Task: estimate the DFT-HSE06 result for Ga1 Sb1 Se1 in Pm.
Answer: theoretical band gap Eg 1.03 eV

Q: What does DFT-HSE06 give for B3 Eu5 F1 O9 in Pnma?
A: The theoretical band gap Eg is 2.25 eV.

Q: What does DFT-r2SCAN give for Cs2 Mg2 O7 Si2 in P-31m?
A: The theoretical band gap Eg is 5.24 eV.

Q: What does DFT-HSE06 give for ScSnNbO6 in P42nm?
A: The theoretical band gap Eg is 3.75 eV.

Task: estimate the DFT-HSE06 result for PdPbI6 in R-3m (-0.75% biaxial strain in the (0001) plane).
Answer: theoretical band gap Eg 0.00 eV

Task: estimate the DFT-HSE06 result for CoW in Pm-3m (on the lattice of CoFe).
Answer: theoretical band gap Eg 0.00 eV

Task: estimate the DFT-HSE06 result for Y2Ni4AlGe3 in P-4m2.
Answer: theoretical band gap Eg 0.00 eV

Task: estimate the DFT-HSE06 result for Al2 In1 S6 Sn1 in C2/c.
Answer: theoretical band gap Eg 0.00 eV

Task: estimate the DFT-HSE06 result for Pd2GeSi in P21/m.
Answer: theoretical band gap Eg 0.00 eV

When unstrained In2 S8 Zn5 (hexagonal) is measured, the band gap is 2.84 eV.
Task: estimate the DFT-HSE06 result for In2 S8 Zn5 in I-4m2 (uniaxial [110] strain of +0.8%).
Answer: theoretical band gap Eg 2.64 eV

Task: estimate the DFT-HSE06 result for LiAg2ScF6 in P21/c.
Answer: theoretical band gap Eg 4.46 eV

Task: estimate the DFT-HSE06 result for Ba2 Mg1 O6 Se1 in Fm-3m ((001)-plane biaxial strain: +2.4%, cell clamped out of plane).
Answer: theoretical band gap Eg 2.28 eV

Measurements on TaNO (C2/m) find an optical gap of 2.15 eV (roughly, at an unstated temperature).
Task: estimate the optB88-vdW result for gamma-TaNO.
Answer: theoretical band gap Eg 2.38 eV

Task: estimate the DFT-HSE06 result for Cr1 Mg1 N2 in P6_3/mmc.
Answer: theoretical band gap Eg 0.57 eV

Experimentally, Cl3 Cs1 Cu1 (hexagonal, P6122) has an optical gap of 2.2 eV (film, 298 K, direct, UV-Vis Tauc plot).
Q: What does r2SCAN+rVV10 give for Cl3 Cs1 Cu1 in P6_122?
A: The theoretical band gap Eg is 0.91 eV.

Q: What does DFT-HSE06 give for F6 Rb3 Y1 in Fm-3m?
A: The theoretical band gap Eg is 7.87 eV.

Task: estimate the HISS result for ordered YClI1.5Br0.5 in P1.
Answer: theoretical band gap Eg 4.61 eV

Q: What does PBEsol+D3(BJ) give for Cs2 F4 Sr1 in I4/mmm ((001)-plane biaxial strain: +1%, cell clamped out of plane)?
A: The theoretical band gap Eg is 5.85 eV.

Task: estimate the N12-SX result for Pb1 Se2 in I4/mcm.
Answer: theoretical band gap Eg 0.28 eV

Task: estimate the DFT-r2SCAN result for CuBeAlSi2S7 in P61.
Answer: theoretical band gap Eg 1.94 eV

Q: What does DFT-HSE06 give for ordered Mg0.25Cd0.25Hg0.5Se in R3m (20% unlike-species pairs, R3m ordering)?
A: The theoretical band gap Eg is 0.72 eV.

Q: What does DFT-r2SCAN give for Cu1 Ge1 La2 in P2_1/m?
A: The theoretical band gap Eg is 0.00 eV.

Task: estimate the G0W0 with spin-orbit coupling result for layered hexagonal MgMoN2.
Answer: theoretical band gap Eg 1.31 eV

Q: What does DFT-r2SCAN give for Al5 Sb1 Sr5 in P-6m2?
A: The theoretical band gap Eg is 0.00 eV.